The element neon has an ionization energy of 21.56 eV.

The ionization energy of polonium is 8.42 eV.

The ionization energy of astatine is 9.32 eV.

For samarium, the ionization energy is 5.64 eV.